Bi2Th3O7Se2 in P4/nmm
functional: r2SCAN+rVV10
computed energy band gap: 1.0 eV

TlCuO in P2_1/m
functional: r2SCAN meta-GGA
volumetric mass density: 8.15 g cm⁻³
ΔE vs. competing phases: 32 meV atom⁻¹
cohesive energy (E_coh): 3.50 eV per atom
D(EF): 0.01 per eV per atom

Sb2Br9 in P-3m1
functional: r2SCAN+rVV10
volumetric mass density: 3.62 g cm⁻³
ΔE vs. competing phases: 125 meV atom⁻¹
cohesive energy (E_coh): 2.08 eV per atom
D(EF): 0.27 per eV per atom

chalcopyrite silver gallium ditelluride
functional: DFT (PBEsol)
volume per atom: 30 Å^3/atom
experiment: volume = 29.51 Å³/atom (diffraction)

Zr2AsPo2 in R-3m
functional: r2SCAN+rVV10
volumetric mass density: 8.20 g cm⁻³
ΔE vs. competing phases: -30 meV atom⁻¹
cohesive energy (E_coh): 5.00 eV per atom
D(EF): 0.38 per eV per atom

ordered Sn0.5Ge0.5S2, two-dimensional (2D) nanosheet
functional: DFT-LDA
computed energy band gap: 0.8 eV

HfMoGe in Pnma, no spin
functional: r2SCAN meta-GGA
volumetric mass density: 11.25 g cm⁻³
cohesive energy (E_coh): 5.88 eV per atom
D(EF): 0.364 per eV per atom

ZrCrP in P-62m
functional: r2SCAN meta-GGA
volumetric mass density: 6.32 g cm⁻³
ΔE vs. competing phases: 73 meV atom⁻¹
cohesive energy (E_coh): 5.15 eV per atom
D(EF): 0.41 per eV per atom

Mn5Si3-type Y5Si3, wavelength: 633, thickness: 10
functional: r2SCAN, for the best-conducting or the mean polarisation
lowest plasmon energy for the most conductive or the average polarisation: 14.22 eV

CuSe3S6 in C2
functional: DFT (PBE)
volumetric mass density: 2.24 g cm⁻³
ΔE vs. competing phases: 76 meV atom⁻¹
cohesive energy (E_coh): 2.94 eV per atom

orthorhombic diantimony trisulfide
functional: r2SCAN meta-GGA
volume per atom: 26 Å^3/atom
experiment: volume = 24.16 Å³/atom (diffraction)

AgAl in P3m1
functional: r2SCAN meta-GGA
volume per atom: 17 Å^3/atom
experiment: AgAl (R-3m): volume = 17.18 Å³/atom (diffraction)

Al2Cr2S5 in P1
functional: r2SCAN meta-GGA
max. atomic moment: 3.32 μ_B
saturation magnetisation μ_0M_s: 0.00 T
energy change from FM to the most stable non-FM ordering: -78 meV per magnetic atom

HfV3N4 in P4/mmm
functional: r2SCAN meta-GGA
second-order elastic constant C33: 541.5 GPa
second-order elastic constant C44: 127.5 GPa
Hill-averaged Poisson ratio: 0.270
longitudinal acoustic velocity (polycrystalline average): 7.692 km s⁻¹
transverse elastic wave velocity in the polycrystal: 4.320 km s⁻¹
ΘD (elastic): 674.4 K

CoNiP in Pnma
functional: DFT-LDA
total magnetic moment per atom: 0.0 μB per atom

AgBiPd2O6 in Cmmm
functional: r2SCAN+rVV10
total magnetic moment per atom: 0.0 μB per atom

V2SnSb3 in Cmcm
functional: r2SCAN meta-GGA
volume per atom: 21 Å^3/atom

LaCo2Ge2 in I4/mmm
functional: r2SCAN meta-GGA
ΔEf: -0.5 eV per atom

SiO2 (silicon(IV) oxide) in Ibam, at 8 GPa
functional: PBEsol+D3
computed energy band gap: 4.8 eV
experiment: SiO2 (phase not stated) at ambient pressure: band gap = 9.0 eV (indirect)

LaFe2As2 in I4/mmm, double counting: fixed, kelvin: 600
functional: PBEsol+DMFT at 600 K with a fixed double counting, paramagnetic
DMFT gap in the paramagnetic phase: 0.0 eV
DMFT mass enhancement: 2.6
DMFT electronic specific heat coefficient per formula unit: 40.7 mJ/(mol K²)
largest PM-state long-lived site magnetic moment along one axis calculated with DMFT: 1.4 μ_B
highest DMFT-calculated instantaneous local moment along the quantization axis: 2.19 μ_B
experiment: LaFe2As2 (ThCr2Si2 type, I4/mmm): band gap = 0 eV (a metal, no gap)

CaPb3 in Pm-3m, on the lattice of LaPb3
functional: DFT (PBEsol)
minimum optical phonon frequency ω_min at the Γ point (imaginary modes negative): 41.19 cm-1

Tl3TaSe2 in P-6m2
functional: r2SCAN+rVV10
volumetric mass density: 10.66 g cm⁻³
ΔE vs. competing phases: 33 meV atom⁻¹
cohesive energy (E_coh): 3.96 eV per atom
D(EF): 0.35 per eV per atom

HgPSe2S in P-1
functional: rev-vdW-DF2
volume per atom: 25 Å^3/atom

Hg3TiGeF10 in P21
functional: r2SCAN meta-GGA
volumetric mass density: 5.97 g cm⁻³
ΔE vs. competing phases: 7 meV atom⁻¹
cohesive energy (E_coh): 3.73 eV per atom

AlSb (aluminium antimonide), +3% uniaxial strain along [110]
functional: PBE+D3
strain energy Es: 6.182 meV atom⁻¹
σ (uniaxial, tension positive): 2.213 GPa

KMgH3 in Pm-3m, -2.25% uniaxial strain along [111], other dimensions held
functional: DFT (PBE)
harmonic average of the effective mass of holes over crystal directions: 0.703 m_e

rock salt silver monochloride in Fm-3m
functional: DFT (PBEsol)
Hill-averaged Poisson ratio: 0.435
longitudinal acoustic velocity (polycrystalline average): 3.390 km s⁻¹
transverse elastic wave velocity in the polycrystal: 1.151 km s⁻¹
ΘD (elastic): 143.2 K
experiment: Poisson's ratio = 0.4 (face centered cubic), longitudinal speed of sound = 3.114 km/s (rock salt, 295 K, Hill average of single-crystal elastic constants, ultrasonic pulse), transverse speed of sound = 1.194 km/s (rock salt, 295 K, Hill average of single-crystal elastic constants, ultrasonic pulse), Debye temperature = 183 K

LiRhS2 in P-3m1
functional: r2SCAN meta-GGA
total magnetic moment per atom: 0.0 μB per atom

delafossite CuAlO2 in R-3m, +1% biaxial strain in the (0001) plane
functional: PET-OMAD-S (machine-learned potential)
minimum optical phonon frequency ω_min at the Γ point (imaginary modes negative): 143.8 cm-1
isotropic average of the lattice thermal conductivity tensor at 300 K: 40.32 W m⁻¹ K⁻¹
basal-plane (⊥ c) lattice thermal conductivity at T = 300 K: 35.66 W m⁻¹ K⁻¹
phonon thermal conductivity along the c-axis at 300 K: 49.63 W m⁻¹ K⁻¹
direction-averaged lattice contribution to the thermal conductivity at 300 K with every element isotopically pure: 40.81 W m⁻¹ K⁻¹
experiment: unstrained CuAlO2 (delafossite, R-3m): thermal conductivity = 3.5 W/(m K) (298 K), thermal conductivity = 3.5 W/(m K) (298 K, bulk material)

zircon-type hafnium(IV) silicate
functional: PET-OMAD-S (machine-learned potential)
Voigt–Reuss–Hill shear modulus: 107.6 GPa
Young's modulus (Voigt–Reuss–Hill average): 278.0 GPa
second-order elastic constant C11: 418.2 GPa
second-order elastic constant C12: 63.48 GPa
second-order elastic constant C13: 147.3 GPa
second-order elastic constant C33: 471.8 GPa
experiment: Young's modulus = 297 GPa (powder, nanoindentation)

A-site-ordered double perovskite BaSmMn2O6 in P4/mmm
functional: r2SCAN meta-GGA
volumetric mass density: 7.06 g cm⁻³
D(EF): 0.10 per eV per atom

cubic antiperovskite Sr3SnO, no spin
functional: r2SCAN meta-GGA
volumetric mass density: 4.84 g cm⁻³
cohesive energy (E_coh): 4.00 eV per atom
experiment: Sr3SnO (perovskite type, Pm-3m): density = 4.78 g/cm³